Reported measurements

Researchers measured RbSbSO4F2 (Pna21, Z = 4, diffraction) and found that its volume of the conventional unit cell is 574.9 Å³. When YGaO3 (P63cm, Z = 6) is measured, the volume of the conventional unit cell is 370 Å³. When H12PtC4S2Br4 (P21/c, 46 atoms per cell, 100 K, diffraction) is measured, the volume of the conventional unit cell is 632.4 Å³. When ErBi (Fm-3m, Z = 4, diffraction) is measured, the volume of the conventional unit cell is 236.7 Å³.